DFT results

We ran r2SCAN on Sc6CN2S3 (C2/m) and found that its volume is 14.6 Å³ per atom.

When CaSn2Te3 (P-3m1) is calculated with r2SCAN+rVV10, the volume is 32.2 Å³ per atom.

We ran r2SCAN+U on PbFeGe3O7(OH)2·H2O (P21/m) and found that its volume is 10.6 Å³ per atom.

We ran r2SCAN on CuNb (P4/mmm) and found that its volume is 14.8 Å³ per atom.

We ran r2SCAN on Nb2Ru3 (I4/mmm) and found that its volume is 15.7 Å³ per atom.

We ran r2SCAN on Lu4AsTe3 (Cmmm) (P = 1.5 GPa) and found that its volume is 25.9 Å³ per atom.

We ran MACE-MPA-0+D3(BJ) (machine-learned potential) on YSmO2Br2 (Imma) and found that its volume is 20.7 Å³ per atom.

We ran r2SCAN on HfCr3Cu2S8 (Pmna) and found that its volume is 17.8 Å³ per atom.

We ran MACE-MPA-0 (machine-learned potential) on CaMgO4 (P-1) (P-1 order with 58% unlike pairs) and found that its volume is 11.6 Å³ per atom.

Experiment gives InYO3 (P63cm) a volume of 13.86 Å³/atom (diffraction). We ran MACE-MPA-0 (machine-learned potential) on orthorhombic InYO3 and found that its volume is 13.4 Å³ per atom.

When SnCu2AgSe4 (I-42m) is calculated with PBEsol, the volume is 23.3 Å³ per atom.

When NpLiI6 (P-31m) is calculated with r2SCAN+rVV10, the volume is 39.4 Å³ per atom.